Computed values

With rev-vdW-DF2, we obtain for a nanosheet of MoZrTe4 [No. 8] (2-layer slab) (remark: doubtful: the average over energy may be far from the value at the Fermi level itself, and can even change the other way) a density of states N(E) averaged over approximately EF ± 0.2 eV of 0.664 states/eV per atom. With r2SCAN-L, we obtain for CuFe [No. 123] a density of states N(E) averaged over approximately EF ± 0.2 eV of 0.760 states/eV per atom, an average vF of 3.973 10⁵ m/s, a spin polarization near the Fermi level of -62.62 % and a largest local spin magnetic moment μ_spin of 2.742 μ_B. In the lab, Fe0.5Cu0.5 (alloy, Fm-3m) shows an ordered moment of 2.35 μB (for Fe, low-temperature saturation magnetization). With r²SCAN, we obtain for ordered Ge0.5Si0.5C [No. 25] a density of states N(E) averaged over approximately EF ± 0.2 eV of 0.263 states/eV per atom and an average vF of 7.669 10⁵ m/s. Calculations on Al3TiHf4 [No. 69] (under biaxial strain of +3% in the (001) plane) with TM yield a density of states N(E) averaged over approximately EF ± 0.2 eV of 1.027 states/eV per atom. Calculations on GaAgCa2 [No. 225] with OFR2 yield a density of states N(E) averaged over approximately EF ± 0.2 eV of 0.627 states/eV per atom and an average vF of 6.425 10⁵ m/s. With PBEsol, we obtain for CuAg2Mo [No. 139] a density of states N(E) averaged over approximately EF ± 0.2 eV of 1.029 states/eV per atom, an average vF of 2.241 10⁵ m/s, a G_Hill of 51.20 GPa, a VRH Young's modulus of 139.6 GPa, an elastic tensor component C11 of 196.2 GPa and an elastic tensor component C12 of 154.8 GPa. Calculations on RuPd2ZrSi4 [No. 6] with r²SCAN yield a density of states N(E) averaged over approximately EF ± 0.2 eV of 0.403 states/eV per atom. With PBEsol, we obtain for Li3AsSe4 [P-43m] a density of states N(E) averaged over approximately EF ± 0.2 eV of 0.272 states/eV per atom, a G_Hill of 8.77 GPa, a VRH Young's modulus of 23.73 GPa, an elastic tensor component C11 of 35.61 GPa, an elastic tensor component C12 of 22.43 GPa and an elastic tensor component C44 of 10.63 GPa. With r²SCAN, we obtain for CoRh5 [No. 164] (under biaxial strain of +1% in the (0001) plane) a density of states N(E) averaged over approximately EF ± 0.2 eV of 1.203 states/eV per atom, a spin polarization near the Fermi level of -14.01 % and a largest local spin magnetic moment μ_spin of 2.189 μ_B. With HSE06, we obtain for molybdenum mononitride (MoN) [No. 194] (under 4.5 GPa) a density of states N(E) averaged over approximately EF ± 0.2 eV of 0.272 states/eV per atom. Calculations on Al2Sc [No. 191] with mBEEF yield a density of states N(E) averaged over approximately EF ± 0.2 eV of 0.372 states/eV per atom and an average vF of 5.635 10⁵ m/s. Calculations on VTi3Zr2O2 [No. 44] (-1.2% uniaxial deformation along [010]) with MGGAC yield a density of states N(E) averaged over approximately EF ± 0.2 eV of 0.567 states/eV per atom. With HSE06, we obtain for molybdenum diarsenide (MoAs2) [No. 12] (under biaxial strain of +0.8% in the (001) plane) a density of states N(E) averaged over approximately EF ± 0.2 eV of 0.192 states/eV per atom, an E(ε) − E(0) of 2.143 meV/atom and a direction-averaged in-plane stress σip (positive for tension) of 2.578 GPa. Calculations on Ge2Sn3C3 [No. 6] with rVV10 yield a density of states N(E) averaged over approximately EF ± 0.2 eV of 0.061 states/eV per atom. Calculations on a (100) film of CaRuCuSi2 (about 8 Å thick, with La for the outermost Ca) with HSE06 (remark: doubtful) yield a density of states N(E) averaged over approximately EF ± 0.2 eV of 0.318 states/eV per atom. With r²SCAN, we obtain for MoRu4Nb [No. 187] (remark: doubtful: the average over energy may be far from the value at the Fermi level itself, and can even change the other way) a density of states N(E) averaged over approximately EF ± 0.2 eV of 0.413 states/eV per atom. With r²SCAN, we obtain for VHf2ScC4 [No. 10] (-4.5% equibiaxial strain in (010), other strain components zero) a density of states N(E) averaged over approximately EF ± 0.2 eV of 0.163 states/eV per atom and a direction-averaged in-plane stress σip (positive for tension) of -33.23 GPa. With rVV10, we obtain for SiSTe [No. 166] (+1.5% equibiaxial strain in (0001), other strain components zero) a density of states N(E) averaged over approximately EF ± 0.2 eV of 0.404 states/eV per atom, an E(ε) − E(0) of 5.137 meV/atom and a direction-averaged in-plane stress σip (positive for tension) of 2.194 GPa. With PBEsol, we obtain for CaCrBr6 [R-3] a density of states N(E) averaged over approximately EF ± 0.2 eV of 0.542 states/eV per atom, a spin polarization near the Fermi level of 91.63 %, a G_Hill of 11.55 GPa, a VRH Young's modulus of 30.20 GPa, an elastic tensor component C11 of 41.42 GPa and an elastic tensor component C12 of 15.73 GPa. With PBEsol, we obtain for RhTi2 [No. 139] (ε = +3% along [001], all other strain components zero) a density of states N(E) averaged over approximately EF ± 0.2 eV of 0.477 states/eV per atom, an average vF of 4.097 10⁵ m/s, an E(ε) − E(0) of 9.861 meV/atom and a uniaxial normal stress (compression negative) of 6.816 GPa. Calculations on Mn3Ge [I4/mmm] with PBEsol+SOC (remark: not the ground state) yield a density of states N(E) averaged over approximately EF ± 0.2 eV of 0.749 states/eV per atom, a largest local spin magnetic moment μ_spin of 1.758 μ_B and a largest orbital moment magnitude on any atom of 0.024 μ_B. In experiments on it, the ordered moment is 1.7 μB (D0_22, for Mn, 298 K, composition Mn3.4Ge, site II, alternative solution). Calculations on Au2TaNb2 [No. 139] (lattice fixed to that of Nb2VAu2) with HSE06 yield a density of states N(E) averaged over approximately EF ± 0.2 eV of 0.505 states/eV per atom, a G_Hill of 80.71 GPa, a VRH Young's modulus of 218.4 GPa, an elastic tensor component C11 of 330.3 GPa, an elastic tensor component C12 of 239.2 GPa and an elastic tensor component C13 of 195.3 GPa. Calculations on Nb2WO6 [No. 5] (lattice fixed to that of WTi2O6) with PBEsol yield a density of states N(E) averaged over approximately EF ± 0.2 eV of 0.655 states/eV per atom. With vdW-DF3-opt2, we obtain for tin telluride (SnTe) [No. 186] a density of states N(E) averaged over approximately EF ± 0.2 eV of 0.058 states/eV per atom. Calculations on CuCo3Ti2 [No. 166] with PBEsol yield a density of states N(E) averaged over approximately EF ± 0.2 eV of 1.415 states/eV per atom, a spin polarization near the Fermi level of -31.41 %, a G_Hill of 91.40 GPa, a VRH Young's modulus of 236.8 GPa, an elastic tensor component C11 of 344.1 GPa and an elastic tensor component C12 of 147.7 GPa. With r²SCAN, we obtain for the (010) surface of Au5Cu [Amm2] (7.1 Å film) a density of states N(E) averaged over approximately EF ± 0.2 eV of 0.291 states/eV per atom. With HSE06, we obtain for Ni2TaMg [No. 123] a density of states N(E) averaged over approximately EF ± 0.2 eV of 0.298 states/eV per atom and an average vF of 6.474 10⁵ m/s. With r²SCAN, we obtain for hexagonal palladium silicide (under biaxial strain of -1% in the (11-20) plane) a density of states N(E) averaged over approximately EF ± 0.2 eV of 0.197 states/eV per atom, an E(ε) − E(0) of 1.320 meV/atom and a direction-averaged in-plane stress σip (positive for tension) of -1.546 GPa. Calculations on VAu4 [I4/m] with r²SCAN (remark: not the ground state) yield a density of states N(E) averaged over approximately EF ± 0.2 eV of 0.585 states/eV per atom, a spin polarization near the Fermi level of 49.86 % and a largest local spin magnetic moment μ_spin of 2.233 μ_B. When it is measured, the ordered moment is 1 μB (for V, pulsed-field magnetization). With r²SCAN, we obtain for nickel germanide (NiGe) [No. 198] (+1% uniaxial deformation along [111]) (remark: doubtful: the average over energy may be far from the value at the Fermi level itself, and can even change the other way) a density of states N(E) averaged over approximately EF ± 0.2 eV of 0.384 states/eV per atom. With r²SCAN, we obtain for Al2In3NAs4 [No. 160] a density of states N(E) averaged over approximately EF ± 0.2 eV of 0.049 states/eV per atom. With HSEsol+SOC, we obtain for VMo2TiSi4 [No. 25] a density of states N(E) averaged over approximately EF ± 0.2 eV of 0.395 states/eV per atom.